Free carriers (electrons) in BOYS (Sr$_3$Y(BO$_3$)$_3$) (R$\bar{3}$, #148) was studied in r²SCAN+SOC, where its absolute Seebeck coefficient S(T = 900 K) at doping level N = 1e+18 cm⁻³ equals -564 μV/K, its absolute Seebeck coefficient S(T = 900 K) at doping level N = 1e+19 cm⁻³ equals -367 μV/K, its absolute Seebeck coefficient S(T = 900 K) at doping level N = 1e+20 cm⁻³ equals -180 μV/K and its absolute Seebeck coefficient S(T = 900 K) at doping level N = 1e+21 cm⁻³ equals -49 μV/K.
NaNi$_{28}$Zn$_{22}$Ga$_5$ (C2/m, #12) was studied in r²SCAN, where its bulk modulus equals 163 GPa.
NaBiP$_4$O$_{12}$ (P2$_1$/c, #14) was studied in HSE, where its calculated E$_g$ equals 6.27 eV.
Within MACE-MPA-0 (machine-learned potential), AgCd$_2$GaS$_4$ (I$\bar{4}$2m, #121) is found to have a V/N of 24.3 Å3/atom. Experimentally, AgCd2GaS4 (Pmn21) has a volume of 23.30 Å³/atom (293 K, diffraction).
Within r²SCAN, TiTa2Nb (P4/mmm) is found to have a Re ε$_r$ at 633 nm wavelength of -6.1 and an optical dielectric constant (imaginary part, 633 nm) of 8.6.
CaHg3 (P63/mmc) was studied in r²SCAN, where its ΔH$_f$ equals -0.43 eV per atom. In the lab, it shows a formation enthalpy of -180 kJ/mol (298 K, Knudsen effusion mass spectrometry).
Within r²SCAN+rVV10, SrMg$_2$P$_2$ (P$\bar{3}$m1, #164) is found to have a rigidity modulus of 46 GPa and an E-modulus of 109 GPa.
AuCd2GaO4 (I-42m) was studied in GGA-PBEsol, where its lowest zone-centre optic mode frequency (negative when imaginary) equals -100.0 cm⁻¹.
rubidium copper indium fluoride (RbCuInF₆) (Imma) was studied in r²SCAN+U, where its average QTAIM charge of Rb equals 0.94 e, its average QTAIM charge of Cu equals 1.48 e, its average QTAIM charge of In equals 2.19 e and its average QTAIM charge of F equals -0.77 e.
Within r²SCAN+rVV10, Na$_4$Bi$_3$InTe$_8$ (R$\bar{3}$m, #166) is found to have an average volume of sodium atoms by Bader partitioning of 10.3 Å³, an average volume of bismuth atoms by Bader partitioning of 26.0 Å³, an average volume of indium atoms by Bader partitioning of 20.1 Å³ and an average volume of tellurium atoms by Bader partitioning of 45.9 Å³.
A neutral Zr vacancy in CaZrFe4Si4 (P4/mmm) (40-atom cell) was studied in OFR2, where its spin polarization around the Fermi energy equals -37.34 % and its largest on-site spin moment equals 0.859 μB.
Within PET-OMAD-S (machine-learned potential), a (11$\bar{2}$0)-oriented Ga$_3$AlP$_2$Sb$_2$ surface (P3m1, #156) (6.1 Å thick) is found to have a γ$_{surf}$ of 0.53 J m-2.
A Cd$_{Ga}$ center in Fe$_3$Ga (Pm$\bar{3}$n, #223) (substitution level 1/8) was studied in PBEsol+DMFT, where its largest persistent d-electron local moment in the paramagnet equals 1.615 μB and its maximum short-time (τ = 0) d-shell moment equals 2.261 μB.
NaLi$_5$Cu$_4$Be$_5$Sn$_4$SiS$_{20}$ (I$\bar{4}$, #82) was studied in r²SCANh, where its calculated E$_g$ equals 2.68 eV.
Within HSE06+SOC, CuHgInTe$_3$ (Cm, #8) is found to have a maximum hole effective mass over all directions of 0.80 mₑ, a hole density-of-states effective mass of 0.36 mₑ and an effective DOS N$_v$ (T = 300 K) of 5.5e+18 cm⁻³.
Within r²SCAN+rVV10, Na2LaHoTe4 (P2/m) is found to have an electron DOS mass m$_{de}$ of 0.85 mₑ, a conduction-band effective DOS at 300 K of 2e+19 cm⁻³, an energy offset of the second conduction band from the first of 0.05 eV, a m$_h$ of 0.78 mₑ, a hole density-of-states effective mass of 1.2 mₑ and an effective DOS N$_v$ (T = 300 K) of 3.3e+19 cm⁻³.